Formula & Symmetry & Case & Method & Remark & Result & measured \\
\hline
Co2S3 & R-3 & - & r2SCAN+SOC & - & magnetization due to electron spin 0.18 T & - \\
TeI4 & I4_1/amd & (001) plane strained biaxially by -1.2% & HSE06+D3 & - & strain along the (001) plane normal 0.763 % & - \\
amorphous As10Ge9In8Te73 & - & - & r2SCAN+rVV10 & a learned potential made the glass; its conductivities tend to be high & 300 K min. thermal conductivity (Cahill-Pohl) 0.23 W m-1 K-1; Cahill-Pohl minimum thermal conductivity at high temperature 0.23 W m-1 K-1; speed of sound (longitudinal) 2.16 km s⁻¹; shear wave speed 1.14 km s⁻¹ & - \\
Ti2TaMn3 & P4/mmm & - & DFT (r2SCAN) & - & nearest-neighbour bond length d(Ti–Mn) 2.57 Å; nearest-neighbour bond length d(Ta–Mn) 2.63 Å & - \\
VAsO4 & Pnma & element: V & PBEsol+U+V (U and V by linear response) & - & maximum atomic moment m_max within PBEsol+U+V 1.51 μ_B & - \\
Al2NP & Cm & - & PBEsol on HSE06 bands+SOC & - & mean mobility of electrons over crystal directions at room temperature 512.7 cm²/Vs; μn (∥ stress, 300 K) 470.2 cm²/Vs; average μe perpendicular to the stress direction at room temperature 533.9 cm²/Vs; hole mobility μh at room temperature (averaged over directions) 84.36 cm²/Vs; longitudinal hole mobility μh (along the stress, T = 300 K) 35.82 cm²/Vs; average hole mobility perpendicular to the stress at room temperature 108.6 cm²/Vs & - \\
Ba2FeS3 & Pnma & at 600 K & r2SCAN+rVV10 & - & lattice component of thermal conductivity (κl) 1.3 W m-1 K-1; isotopically pure lattice thermal conductivity 1.3 W m-1 K-1; lattice thermal conductivity at a crystallite size of 100 nm 1.1 W m-1 K-1; lattice thermal diffusivity αL 0.86 mm²/s; constant-volume heat capacity 1.55 MJ/(m³ K); heat-capacity-weighted mean anharmonic linewidth relative to frequency (%) 4.1 & - \\
Co5Ti3B2 & P4/mbm & - & DFT (r2SCAN) & - & V/N 10.8 Å³/atom & volume = 10.95 Å³/atom (diffraction) \\
Cu5Li2Si4O14 & P-1 & - & r2SCAN+U & - & enthalpy of formation -2.10 eV per atom & - \\
amorphous As36Ge27Te37 & - & - & r2SCAN+rVV10 & a learned potential made the glass; this method failed its lab check; its conductivities tend to be low & κAF at 100 K 0.137 W m-1 K-1; κAF at 150 K 0.144 W m-1 K-1; κAF at 200 K 0.147 W m-1 K-1; κAF at 250 K 0.148 W m-1 K-1; κAF at 400 K 0.150 W m-1 K-1; κAF at 500 K 0.150 W m-1 K-1 & - \\
Y8BTe3Se3 & R-3m & - & r2SCAN+rVV10 & - & D(EF) with spin-orbit interaction 0.53 per eV per atom & - \\
Na2Sb4O7 & C2/c & Sn replacing Sb, 8f site at (0.14, 0.25, 0.68) & r2SCAN with HSE06 band edges & - & number of unpaired electrons (q = +1) 0.00; number of unpaired electrons (q = 0) 1; number of unpaired electrons (q = -1) 0.00 & - \\
PtCa2O4 & Pbam & temperature: 300 & Boltzmann equation in PET-MAD, on a structure that the potential relaxed and DFT didn't & - & MLIP-BTE ⟨κ_lat⟩ at room temperature 16.03 W m-1 K-1; largest eigenvalue of the κl tensor at room temperature (MLIP + BTE) 29.03 W m-1 K-1; lattice thermal conductivity along the least conductive direction at room temperature (BTE, machine-learned potential) 7.79 W m-1 K-1; anisotropy factor κ_lat(max)/κ_lat(min) at room temperature from the BTE with MLIP force constants 3.72; isotopically pure mean κL at room temperature (MLIP, BTE) 16.20 W m-1 K-1; phonon ⟨Γ/ω⟩ at room temperature (MLIP, BTE) 1.20 % & - \\
NiMo4Nb5 & P4/mmm & - & DFT (r2SCAN) & - & average volume of niobium atoms by Bader partitioning 15.0 Å³; average volume of molybdenum atoms by Bader partitioning 18.2 Å³; average volume of nickel atoms by Bader partitioning 15.3 Å³ & - \\
CdPb3Se3Te & R3m & - & GFN1-xTB (tight binding) & - & lowest optical phonon frequency at Γ (imaginary shown as negative) 45.33 1/cm & - \\
Ni2Mg3 & R-3 & - & DFT (r2SCAN) & - & enthalpy of formation -0.02 eV per atom & - \\